CrNiPt3 (Cmcm) | r2SCAN meta-GGA (remark: metallic, and in good metals electrons carry most of the heat) | bulk over shear modulus 2.18 | longitudinal sound speed 4.68 km/s | transverse sound speed 2.50 km/s | mean sound speed 2.79 km/s | Debye temperature 344 K | minimum lattice thermal conductivity 0.93 W/(m K)
Zr6C2NS3 (C2/m) | r2SCAN meta-GGA (remark: metallic, and in good metals electrons carry most of the heat) | bulk over shear modulus 1.78 | longitudinal sound speed 6.89 km/s | transverse sound speed 3.90 km/s | mean sound speed 4.34 km/s | Debye temperature 519 K | minimum lattice thermal conductivity 1.3 W/(m K)
CO2 (Pa-3) | r2SCAN+rVV10 | bulk over shear modulus 2.04 | longitudinal sound speed 3.40 km/s | transverse sound speed 1.85 km/s | mean sound speed 2.06 km/s | Debye temperature 258 K | minimum lattice thermal conductivity 0.70 W/(m K); vs experimental value: longitudinal speed of sound 2.9 km/s (80 K, sound velocity measurement by Yamashita and Kato), transverse speed of sound 1.65 km/s (80 K, sound velocity measurement by Yamashita and Kato), Debye temperature 140 K (solid, calorimetric, from low-temperature heat capacity)
Y4GeAs2Se (P2/m) | r2SCAN meta-GGA (remark: metallic, and in good metals electrons carry most of the heat) | bulk over shear modulus 1.50 | longitudinal sound speed 5.16 km/s | transverse sound speed 3.06 km/s | mean sound speed 3.39 km/s | Debye temperature 346 K | minimum lattice thermal conductivity 0.74 W/(m K)
MgPd4Sb (Cmmm) | r2SCAN meta-GGA (remark: metallic, and in good metals electrons carry most of the heat) | bulk over shear modulus 5.42 | longitudinal sound speed 4.21 km/s | transverse sound speed 1.62 km/s | mean sound speed 1.84 km/s | Debye temperature 217 K | minimum lattice thermal conductivity 0.65 W/(m K)
gadolinium diboride (GdB2) (P6/mmm) | r2SCAN meta-GGA (remark: metallic, and in good metals electrons carry most of the heat) | bulk over shear modulus 1.24 | longitudinal sound speed 6.27 km/s | transverse sound speed 3.91 km/s | mean sound speed 4.31 km/s | Debye temperature 553 K | minimum lattice thermal conductivity 1.5 W/(m K)
Ba3SrNi (Cc) | r2SCAN+rVV10 (remark: metallic, and in good metals electrons carry most of the heat) | bulk over shear modulus 1.55 | longitudinal sound speed 2.36 km/s | transverse sound speed 1.39 km/s | mean sound speed 1.54 km/s | Debye temperature 125 K | minimum lattice thermal conductivity 0.21 W/(m K)
SrAg2VS4 (I222) | r2SCAN meta-GGA (remark: metallic, and in good metals electrons carry most of the heat) | bulk over shear modulus 3.06 | longitudinal sound speed 3.99 km/s | transverse sound speed 1.90 km/s | mean sound speed 2.14 km/s | Debye temperature 227 K | minimum lattice thermal conductivity 0.55 W/(m K)
Y2Si2O7 (P21/m) | r2SCAN meta-GGA | bulk over shear modulus 1.83 | longitudinal sound speed 7.01 km/s | transverse sound speed 3.94 km/s | mean sound speed 4.39 km/s | Debye temperature 557 K | minimum lattice thermal conductivity 1.5 W/(m K)
ScZr2Au3 (Cmmm) | r2SCAN meta-GGA (remark: metallic, and in good metals electrons carry most of the heat) | bulk over shear modulus 4.14 | longitudinal sound speed 3.89 km/s | transverse sound speed 1.66 km/s | mean sound speed 1.88 km/s | Debye temperature 206 K | minimum lattice thermal conductivity 0.55 W/(m K)
PrPd2Si2 (I4/mmm) | r2SCAN meta-GGA (remark: metallic, and in good metals electrons carry most of the heat) | bulk over shear modulus 2.14 | longitudinal sound speed 5.34 km/s | transverse sound speed 2.86 km/s | mean sound speed 3.20 km/s | Debye temperature 364 K | minimum lattice thermal conductivity 0.90 W/(m K)
La8CN3 (C2/m) | r2SCAN+rVV10 (remark: metallic, and in good metals electrons carry most of the heat) | bulk over shear modulus 3.36 | longitudinal sound speed 3.16 km/s | transverse sound speed 1.46 km/s | mean sound speed 1.64 km/s | Debye temperature 165 K | minimum lattice thermal conductivity 0.38 W/(m K)
Mg2RhIrO6 (R3) | r2SCAN meta-GGA | bulk over shear modulus 2.38 | longitudinal sound speed 6.75 km/s | transverse sound speed 3.50 km/s | mean sound speed 3.92 km/s | Debye temperature 535 K | minimum lattice thermal conductivity 1.6 W/(m K)
Y3Ir8B6 (Fmmm) | r2SCAN meta-GGA (remark: metallic, and in good metals electrons carry most of the heat) | bulk over shear modulus 1.87 | longitudinal sound speed 5.53 km/s | transverse sound speed 3.09 km/s | mean sound speed 3.44 km/s | Debye temperature 429 K | minimum lattice thermal conductivity 1.1 W/(m K)
MnRh2Ir (P4/mmm) | r2SCAN meta-GGA (remark: metallic, and in good metals electrons carry most of the heat) | bulk over shear modulus 1.89 | longitudinal sound speed 5.53 km/s | transverse sound speed 3.08 km/s | mean sound speed 3.43 km/s | Debye temperature 427 K | minimum lattice thermal conductivity 1.1 W/(m K)
BaNpS3 (Pnma) | r2SCAN+rVV10 | bulk over shear modulus 2.40 | longitudinal sound speed 4.22 km/s | transverse sound speed 2.19 km/s | mean sound speed 2.45 km/s | Debye temperature 241 K | minimum lattice thermal conductivity 0.52 W/(m K)